Simulation summary

MgSiAs$_{1.267}$P$_{0.733}$ (I$\bar{4}$2d), disordered solid solution; hybrid DFT (HSE06); calculated E$_{gap}$: 1.83 eV
La$_{5}$Sn$_{3}$P (P6$_{3}$/mcm); hybrid DFT (HSE06); calculated E$_{gap}$: 0.00 eV
RbCuAsCl$_{6}$ (C2); hybrid DFT (HSE06); calculated E$_{gap}$: 2.18 eV
Cs$_{2}$AgAuBr$_{2}$Cl$_{4}$ (I4/mmm); hybrid DFT (HSE06); calculated E$_{gap}$: 0.99 eV
CoRuAlGe (F-43m); DFT (r2SCAN); calculated E$_{gap}$: 0.00 eV
In$_{2}$GeSTe$_{2}$ (P3m1); M06-SX; calculated E$_{gap}$: 0.00 eV
TiSnPtS$_{6}$ (P3m1); hybrid DFT (HSE06) (remark: doubtful: the k-points may have missed a band edge, or a crossing of bands); calculated E$_{gap}$: 0.99 eV
MgZnInCl$_{5}$ (C2/c); r2SCAN+rVV10; calculated E$_{gap}$: 3.63 eV
MgCdZn$_{5}$O$_{7}$ (R3m); SCAN+rVV10; calculated E$_{gap}$: 0.83 eV
C$_{15}$H$_{13}$BrCl$_{2}$N$_{2}$O$_{3}$ (P$\bar{1}$); hybrid DFT (HSE06); calculated E$_{gap}$: 3.74 eV
Ca$_{2}$Ag$_{8}$ZnHg (P$\bar{6}$m2), on the lattice of Sr2Ag8ZnHg; hybrid DFT (HSE06); calculated E$_{gap}$: 0.00 eV
MgCu2SiS4 (Pmn21), -1% biaxial strain in the (001) plane; hybrid DFT (HSE06); calculated E$_{gap}$: 3.15 eV; vs experiment: unstrained MgCu2SiS4 (orthorhombic, Pmn21): band gap 3.2 eV
BaMg$_{2}$N$_{2}$ (P$\bar{3}$m1); DD-r2SCANH with spin-orbit coupling; calculated E$_{gap}$: 2.30 eV
xenon (Xe) (Im$\bar{3}$m); rVV10; calculated E$_{gap}$: 5.71 eV; vs experiment: Xe (Fm-3m): band gap 9.33 eV (limit of the j=3/2 exciton series)
BeCdGeSO3 (P1); hybrid DFT (HSE06); calculated E$_{gap}$: 3.36 eV
C$_{4}$H$_{5}$BrClN$_{3}$ (P$\bar{1}$); PBEsol+D3(BJ); calculated E$_{gap}$: 2.31 eV